DFT results

## SnRbSb (space group R3m)
PET-OMat-S+D3(BJ) (machine-learned potential) results
lowest optical phonon at the zone centre (negative if imaginary): 62.37 cm⁻¹

## CGT (space group R-3), at 600 K
r²SCAN+rVV10 results
median speed (heat carriers along the best direction): 1.7 km/s
median lifetime (heat carriers along the best direction): 21 ps

## dititanium nitride (space group P-3m1)
r2SCAN results
Curie temperature: 38 K
mean field temperature: 40 K
Curie Weiss temperature: 40 K
magnon bandwidth: 121 meV

## stillwellite-type barium borophosphate, potassium substitutional on barium (KBa)
DD-RSH-CAM results
remark: further charges may be stable
transition level above valence band (0/-1): 2.16 eV
transition level below conduction band (0/-1): 7.82 eV

## ZnIr3B2 (space group Pmma)
r2SCAN results
elastic constant (C11): 592 GPa
elastic constant (C12): 135 GPa
elastic constant (C13): 132 GPa
elastic constant (C22): 416 GPa
elastic constant (C23): 201 GPa
elastic constant (C33): 320 GPa

## monoclinic hafnium dioxide, lithium–carbon complex (Li_i–C_O)
HSE06 results
remark: at or just beyond a band edge in HSE06
transition level above valence band (-1/-3): 5.86 eV
transition level below conduction band (-1/-3): -0.17 eV

## CdK2F4 (space group Pbam)
r2SCAN results
energy above hull: 0.0 meV/atom
cohesive energy: 3.67 eV/atom
density: 3.68 g/cm³

## Sc3B4S (space group R-3m)
r2SCAN results
density: 3.71 g/cm³
energy above competing phases: 67 meV/atom
cohesive energy: 6.12 eV/atom
states at Fermi level: 0.34 per eV per atom

## Pb4O8BP (space group P2_1/c), chlorine substitutional on oxygen (ClO), site 4e at 0.21 0.72 0.16, in the growth that favours it most
r²SCAN with HSE06 band edges results
remark: further charges may be stable
formation energy with Fermi level at valence band top (charge +1): -0.75 eV
formation energy with Fermi level at valence band top (charge 0): 2.50 eV
formation energy with Fermi level at valence band top (charge -1): 4.91 eV

## Sc2GeN (space group P6_3/mmc)
r2SCAN results
net magnetic moment: 0.0 μB per atom

## TlPuI4 (space group C2/m)
r²SCAN+rVV10 shifted to the HSE06 gap results
theoretical onset above band gap: 0.25 eV
onset of direct absorption at 10 per μm: 4.51 eV
direct absorption at 589 nm: 0.00 per μm
efficiency of an ideal solar cell 0.5 μm thick by direct absorption: 9.7 %

## GeVF4 (space group Pmn2_1)
r²SCAN+U and HSE06 results
remark: has imaginary modes
electronic permittivity: 2.79
refractive index: 1.67
birefringence: 0.046
reflectance below the gap: 0.063
electronic polarisability: 7.39 Å³ per formula unit
highest polar longitudinal frequency: 549 cm-1

## fischesserite (AuAg3Se2)
HSE06 results
theoretical least direct gap: 0.93 eV
theoretical band gap with spin-orbit coupling: 0.95 eV
experiment: band gap 0.9 eV (powder, diffuse reflectance)

## Cd4HgS5 (space group R3m)
r²SCAN+rVV10 and r²SCAN results
largest shear thickness coupling k2: 7.3 %
largest clamped film e31f: 0.51 C/m²
largest harvesting figure: 2.5 GPa

## Gd2EuTe4 (space group P2/m)
r²SCAN+rVV10 results
nearest neighbours (Gd–Te): 3.05 Å
nearest neighbours (Eu–Te): 3.19 Å

## NiBiCa2O6 (space group P2_1/m)
r²SCAN+U results
sizes of spin moments (with spin-orbit coupling, Ni): 1.30 μB
net spin moment (with spin-orbit coupling): 1.00 μB per formula unit

## HoO2H2Cl (space group P2_1/m)
r2SCAN results
rms displacement along one axis (Ho, 0 K): 3.2 pm
rms displacement along one axis (Ho, 300 K): 7.9 pm

## Ta3RhFe2Al3 (space group P-62m), on the lattice of Hf3RhFe2Al3
PBEsol results
elastic constant C13: 128.6 GPa
elastic constant C33: 158.7 GPa
elastic constant C44: 99.01 GPa
largest spin moment on one atom: 0.660 μB
Poisson's ratio (Hill average): 0.320
longitudinal speed of sound in a polycrystal: 4.784 km/s

## Ag5AsSe4Cl2 (space group Amm2)
r²SCAN+rVV10 results
hole mass (along c): 0.74 m_e
hole mass (along b): 1.0 m_e
hole mass (along a): 2.4 m_e

## RuZr2Y (space group Immm)
r2SCAN results
absorption of a small sphere in water (400 to 700 nm): 14 μm²/μm³
absorption of a small sphere in water (700 to 1350 nm): 4.8 μm²/μm³

## RuNpRhO6 (space group P-31c)
r²SCAN shifted to the HSE06 gap results
refractive index at long wavelengths: 3.27
electronic permittivity: 10.7
refractive index at 589 nm: 4.21
birefringence at long wavelengths: 0.186
birefringence at 589 nm: 0.308
onset of direct absorption at 1 per μm: 1.69 eV

## CuAg2F4 (space group Cmmm)
r²SCAN + spin-orbit coupling results
spin magnetisation: 0.10 T

## InGa3Al (space group C2/m)
r2SCAN results
formation energy: 0.1 eV per atom

## hexagonal Mn3Ge, +1.5% uniaxial strain along [0001]
LDA results
density of states within about 0.2 eV of the Fermi level: 1.625 states/eV per atom
spin polarisation near the Fermi level: -18.37 %
largest spin moment on one atom: 2.223 μB
experiment: unstrained Mn3Ge (hexagonal, P63/mmc): ordered moment 2 μB (for Mn, neutron diffraction)

## SnSr2BaO (001) surface (space group P4/mmm), a half-occupied layer of Sr2O termination above BaSn
r²SCAN+rVV10 results
outer atoms move out from slab middle (Sr): -0.29 Å
outer atoms move out from slab middle (O): -0.19 Å

## Al4ZnY (space group Cmcm)
r2SCAN results
states at the Fermi level: 0.37 per eV per atom

## Pd8Ba8O23 (space group P-1)
r²SCAN+U results
formation energy: -1.7 eV per atom

## Hf2TeO6 (space group P2_1/c)
r²SCAN+rVV10 results
formation energy: -2.9 eV per atom

## hafnium digermanide (space group Fddd)
PET-OMat-S (machine-learned potential) results
volume: 18 Å³ per atom
experiment: HfGe2 (Cmcm): volume 18.03 Å³/atom (diffraction)

## Sc2CsRbSe4 (space group P-6m2)
mTASK results
hole mass (harmonic mean over directions): 0.584 m_e

## MgZn2-type Os2Tm
r2SCAN results
bulk modulus: 235 GPa

## Sr2NbVO6 (space group I4/m)
r²SCAN+U and HSE06 results
strongest infrared line: 555 cm-1
strongest infrared line's intensity: 3524 km/mol
total infrared intensity: 14199 km/mol
highest polar longitudinal frequency: 780 cm-1